Computed values

Crystal, Space group, Case, Theory, Atomic volume [Å3/atom], expt.
BiMgRbBr₆, #149, -, r2SCAN0, 37.5, -
LuRb₄SbCl₁₂, #123, -, r2SCAN+rVV10, 28.4, -
Nb₂Bi₂SrO₉, #36, -, vdW-DF3-opt2, 13.8, volume 13.53 Å³/atom (diffraction)
RhFeLi₃O₅, #2, -, r2SCAN+U, 9.0, -
Rb2Ag2HfTe4, C222, -, r2SCAN+rVV10, 34.2, -
ZnPtSrSi₂, #22, -, r2SCAN meta-GGA, 18.3, -
GaRh₅Ti₆, #71, -, r2SCAN meta-GGA, 14.8, -
Ru₂CaSiP, #107, -, r2SCAN meta-GGA, 16.3, -
MgAg₂GeS₄, #82, -, r2SCAN meta-GGA, 22.4, -
AgPt₆Sc, #123, "biaxial ε∥ = +0.8%, (001) plane", r2SCAN-L, 16.2, -
LuV2Al20, Fd-3m, -, r2SCAN meta-GGA, 16.1, volume 16.61 Å³/atom (diffraction)
β1-ThK₂F₆, -, -, r2SCAN+rVV10, 15.5, -